crystal & symmetry & system & method & remark & result & measured \\
\hline
RbCdAsO4 & No. 148 & - & r²SCAN & - & electron DOS effective mass 0.45 m_e; N_C (300 K) 7.6e+18 cm^-3; energy of the next conduction band above the lowest one 2.06 eV; hole mass 7.3 m_e; valence-band density-of-states effective mass 9.4 m_e; N_V (300 K) 7.2e+20 cm^-3 & - \\
Cu2CdGeSeS3 & No. 8 & F dopant on a S site, Wyckoff site 2a, x = 0.89, y = 0, z = 0.75 & r2SCAN with HSE06 band edges & - & E(1+/1-) - E_VBM 0.88 eV; E_CBM - E(1+/1-) 0.53 eV & - \\
zinc indate & No. 74 & - & r²SCAN & - & shear elastic modulus 50.2 GPa; Young's modulus E 137 GPa & - \\
HfVSn & No. 129 & - & r²SCAN & - & relative change in magnetic moment per unit volumetric strain, (dM/M)/(dV/V) 2.76; bulk modulus under hydrostatic loading 115 GPa & - \\
Rb2KAg3As2 & No. 166 & - & r2SCAN+rVV10 & - & hole effective mass in the ab plane 1.4 m_e; hole effective mass along the c axis 1.2 m_e & - \\
AgHg2InS4 & I-42m & (110) surface, ending in half a plane of Hg2S2 over AgInS2, from the bulk band edges & r2SCAN+rVV10 & - & valence band maximum below the vacuum level 5.97 eV & - \\
Al0.52Hf0.24Zr0.16Ti0.08O1.74 glass & - & - & r2SCAN+rVV10 & a learned potential made the glass & ion-clamped dielectric constant 3.73; static dielectric constant 14.3 & - \\
Ba3Al2As4 & No. 62 & - & r2SCAN+rVV10 & - & square root of the per-axis mean-square displacement (MSD) of Ba at 298 K 0.111 Å; square root of the per-axis mean-square displacement (MSD) of Al at 298 K 0.097 Å; square root of the per-axis mean-square displacement (MSD) of As at 298 K 0.101 Å & - \\
CaZr2Zn3 & No. 123 & - & r²SCAN & - & real part of the relative permittivity at 633 nm 2.4; imaginary part of the dielectric function at 633 nm 19 & - \\
Ca3Pt3Ga8 & C2/m & - & r²SCAN & metallic, and in good metals electrons carry most of the heat & K/G 2.48; longitudinal sound velocity 4.14 km/s; transverse sound velocity 2.12 km/s; Debye velocity 2.38 km/s; T_D 268 K; κ_ph,min 0.67 W/m·K & - \\
CuVTe2 & P21/m & - & r²SCAN & - & average net Bader charge per Cu atom 0.16 e; average net Bader charge per V atom 1.14 e; average net Bader charge per Te atom -0.65 e & - \\
Ho3SnSe2 & No. 164 & - & r2SCAN+rVV10 & 4f moments left out & magnetic moment 0.00 Bohr magnetons per atom & - \\
barium tellurite & No. 11 & - & DD-r2SCANH with spin-orbit coupling & - & theoretical band gap E_g 4.93 eV & optical gap 3.8 eV (from a Tauc plot for direct transitions, at an unstated temperature, by diffuse reflectance, on a powder) \\
RbIn3Br4 & No. 65 & - & r2SCAN+rVV10 & - & electron effective mass m_e* along the a direction 0.25 m_e; conduction-band effective mass along c 0.27 m_e; electron mass parallel to the b-axis 1.0 m_e & - \\
CuAuAl2O4 & P-6m2 & electrons & r2SCAN + spin-orbit coupling & The undoped crystal's own electrons and holes change the coefficient by 10 μV/K or more up to 10¹⁸ per cm³ at 900 K, and the second set's often at heavier doping and lower temperature too. Those values hang on the gap, and on giving electrons and holes the same relaxation time. r2SCAN usually makes a gap too narrow. HSE06 gives these bands a gap of 2.11 eV & thermoelectric power at 600 K and a carrier density of 1e+18 cm⁻³ -576 μV/K; thermoelectric power at 600 K and a carrier density of 1e+19 cm⁻³ -379 μV/K; thermoelectric power at 600 K and a carrier density of 1e+20 cm⁻³ -192 μV/K; thermoelectric power at 600 K and a carrier density of 1e+21 cm⁻³ -49 μV/K & - \\
Ba3MgSn3 & No. 12 & - & r²SCAN & - & formation energy from the elements -0.75 eV per atom & - \\
CdF2(110) grown on CuBS2(101) & - & - & r2SCAN+rVV10 & - & W_sep 0.724 J/m^2; shortest distance across the interface 1.39 Å; interface dipole -0.785 eV & - \\
Pm-3n Mo3Ga(100) on Cmcm Ca3VN3(100) & - & - & r2SCAN+rVV10 with HSE06 band edges & this method failed a lab check: a barrier's change between two metals on one substrate & Φ_Bn 1.05 eV; Φ_Bp 0.86 eV & - \\
EuIr4B4 & No. 86 & - & r²SCAN & - & B 2p electron count per atom (filled states) 2.4; centroid of the occupied B 2p PDOS (E_F = 0) -5.27 eV & - \\
C14H10N2 & No. 14 & - & HSE & - & theoretical smallest direct gap 3.35 eV; theoretical band gap with SOC 3.32 eV & - \\
Li3Mn2TaS6 & No. 12 & - & r²SCAN & - & Mn 3d electron count per atom (filled states) 5.3; Mn 3d-band center vs. VBM (occupied states) -2.89 eV; Ta 5d electron count per atom (filled states) 3.4; S 3p electron count per atom (filled states) 5.0; S 3p-band center vs. VBM (occupied states) -3.34 eV & - \\
CaSc2Au3 & No. 123 & - & r²SCAN & - & unscreened intraband plasma energy 5.01 eV; minimum unscreened ħω_p over polarizations 3.26 eV; lowest-energy plasmon 11.71 eV; localized surface plasmon resonance quality factor −ε_1/ε_2 at 633 nm 0.70; opaque-surface solar absorptance α_sol 39 %; visible light transmittance of a 10 nm film 54 % & - \\
cadmium cyanamide & No. 166 & - & HSE & without LO-TO splitting & ω_max(Γ) 2056 cm^-1 & - \\
CaZn3Al4 & No. 123 & - & r²SCAN & - & plasma energy ħω_p 5.58 eV; rms Fermi velocity ⟨v_F²⟩^(1/2) 9.02 ×10⁵ m/s; interconnect figure of merit ρλ 15.2 ×10⁻¹⁶ Ω m²; ω_p,min 3.86 eV; maximum plasma frequency 6.26 eV; best-axis ρλ 12.4 ×10⁻¹⁶ Ω m² & - \\